Experimental results

Ti2Cu3 (I4/mmm, Z = 2) | measured | volume of the conventional unit cell 136.7 Å³, or 13.67 Å³ per atom
Na2Te (CaF2 type, Fm-3m, Z = 4) | measured | volume of the conventional unit cell 392.2 Å³, or 32.69 Å³ per atom